DFT results

r2SCAN gives Cd substituting for Zn (next to 3 S and 1 Se) in Zn3S2Se (P63mc) (1 in 24) a cell length a of 3.885 Å, a lattice constant c of 19.14 Å, a doped-site bond distance d_avg, averaged over the 4 nearest neighbours of 2.529 Å and a change in cell volume per atom of 1.110 %.

r2SCAN predicts that layered LiNbO2 has a cell length a of 2.903 Å, a lattice constant c of 10.42 Å, a crystal density of 5.760 g cm⁻³, an avg. NN distance r_NN of 2.116 Å and a Nb–neighbour distance averaged over the 6 closest atoms of 2.136 Å. Experimentally, it has a = 2.906, c = 10.447 Å (hexagonal, X-ray powder diffraction).

PBEsol predicts that a Eu substitutional on La in rhombohedral perovskite GaLaO3 (12.5% Eu doping) has a cell length a of 5.517 Å, a lattice constant c of 13.24 Å, a doped-site bond distance d_avg, averaged over the 3 nearest neighbours of 2.345 Å and a change in cell volume per atom of -0.441 %.

r2SCAN gives tetragonal ordered Ta0.5Nb0.5Zn2Tl (P4/mmm, tetragonal) ((110) in-plane biaxial strain of +1%) a cell length a of 4.129 Å, a lattice constant c of 16.25 Å, a crystal density of 11.32 g cm⁻³, an avg. NN distance r_NN of 2.891 Å, a min. Ta–1NN distance of 2.887 Å and a maximum first-shell bond length around tantalum of 2.944 Å.

r2SCAN predicts that tetragonal GeNi2 (P4/nmm, tetragonal) ((001) in-plane biaxial strain of -1%) has a cell length a of 3.455 Å, a lattice constant c of 6.013 Å, a crystal density of 8.793 g cm⁻³, an avg. NN distance r_NN of 2.318 Å, a min. Ni–1NN distance of 2.300 Å and a maximum first-shell bond length around nickel of 2.729 Å.

r2SCAN gives orthorhombic Ir2Nb3Zr3 (Pmm2, orthorhombic) a cell length a of 5.229 Å, a lattice parameter b of 5.311 Å, a lattice constant c of 5.266 Å, a crystal density of 10.64 g cm⁻³, an avg. NN distance r_NN of 2.685 Å and a min. Nb–1NN distance of 2.594 Å.

PBEsol gives AgAuN2O6 (P2) (at 8 GPa) a cell length a of 3.971 Å, a lattice parameter b of 4.762 Å, a lattice constant c of 6.057 Å, a crystal density of 6.218 g cm⁻³, an avg. NN distance r_NN of 1.463 Å and a min. N–1NN distance of 1.262 Å.

r2SCAN predicts that Cd7HgS7Se (R3m) has a cell length a of 4.186 Å, a lattice constant c of 82.09 Å, a crystal density of 5.162 g cm⁻³, an avg. NN distance r_NN of 2.556 Å, a min. Se–1NN distance of 2.641 Å and a maximum first-shell bond length around selenium of 2.655 Å.

r2SCAN gives palmierite-type O8Sr3V2 ((10-10) in-plane biaxial strain of +1.5%) a cell length a of 5.571 Å, a lattice constant c of 20.42 Å, a crystal density of 4.408 g cm⁻³, an avg. NN distance r_NN of 1.892 Å, a min. V–1NN distance of 1.698 Å and a maximum first-shell bond length around vanadium of 1.717 Å. In the lab, unstrained O8Sr3V2 (R-3m) shows a = 5.619, c = 20.105 Å (powder, 295 K, combined X-ray and neutron Rietveld refinement).

PBE gives monoclinic Cs2P2Se6Sn (P21/c, monoclinic) a cell length a of 10.474 Å, a lattice parameter b of 13.431 Å, a lattice constant c of 11.315 Å and a crystallographic angle β of 94.68 degrees.

PBEsol gives rhombohedral Fe6Ge4Sc (R-3m, rhombohedral) (FM configuration) a cell length a of 4.957 Å, a lattice constant c of 19.58 Å, a crystal density of 8.017 g cm⁻³ and an avg. NN distance r_NN of 2.443 Å. As measured, Fe6Ge4Sc (R-3m) has a = 5.071 Å (295 K, powder X-ray diffraction).

r2SCAN gives delafossite CoO2Pt ((10-10) in-plane biaxial strain of +1.5%) a cell length a of 2.810 Å, a lattice constant c of 18.05 Å, a crystal density of 11.40 g cm⁻³, an avg. NN distance r_NN of 1.930 Å, a min. Co–1NN distance of 1.898 Å and a maximum first-shell bond length around cobalt of 1.911 Å. In the lab, unstrained CoO2Pt (delafossite, R-3m) shows a = 2.823, c = 17.808 Å (hexagonal setting, powder XRD).

r2SCAN gives rhombohedral Ag3Pd3Sn2 (R3m, rhombohedral) a cell length a of 4.598 Å, a lattice constant c of 22.60 Å, a crystal density of 10.60 g cm⁻³, an avg. NN distance r_NN of 2.781 Å, a min. Sn–1NN distance of 2.761 Å and a maximum first-shell bond length around tin of 3.330 Å.

r2SCAN gives ZrCoNiZn (F-43m) (+0.5% uniaxial strain along [111]) a cell length a of 6.022 Å, a crystal density of 8.341 g cm⁻³, an avg. NN distance r_NN of 2.603 Å, a min. Zn–1NN distance of 2.602 Å, a maximum first-shell bond length around zinc of 2.623 Å and an average lateral strain of -0.147 %.

r2SCAN predicts that tetragonal MgPt2ScY (I-4m2, tetragonal) ((001) in-plane biaxial strain of +1.5%) has a cell length a of 4.188 Å, a lattice constant c of 12.02 Å, a crystal density of 8.637 g cm⁻³, an avg. NN distance r_NN of 2.779 Å, a min. Y–1NN distance of 3.241 Å and a maximum first-shell bond length around yttrium of 3.241 Å.

r2SCAN gives tetragonal BaMn2O5Sr (P4/mmm, tetragonal) (remark: not the ground state) a cell length a of 3.911 Å and a lattice constant c of 7.798 Å.